Simulation summary

Q: What does revPBE+D3(BJ) give for the NaBiS2(11-20) surface [R-3m] (16.1 Å film)?
A: The calculated energy gap is 1.6 eV.
As measured, NaBiS2 (alloy, Fm-3m) has a band gap of 1.4 eV (nanostructure, optical absorption).

Task: estimate the HSE06@PBE result for ZnSe (+2% biaxial strain in the (001) plane).
Answer: calculated energy gap 2.2 eV
Experiment gives ZnSe (F-43m) a band gap of 2.7 eV (p-type).

Q: What does DFT-HSE06 give for Ba2AcBiO6 [I4/m]?
A: The calculated energy gap is 3.4 eV.

Task: estimate the GW (G₀W₀@r²SCAN) result for AgHg2AuO4 [P-1] (start: r²SCAN).
Answer: calculated energy gap 1.7 eV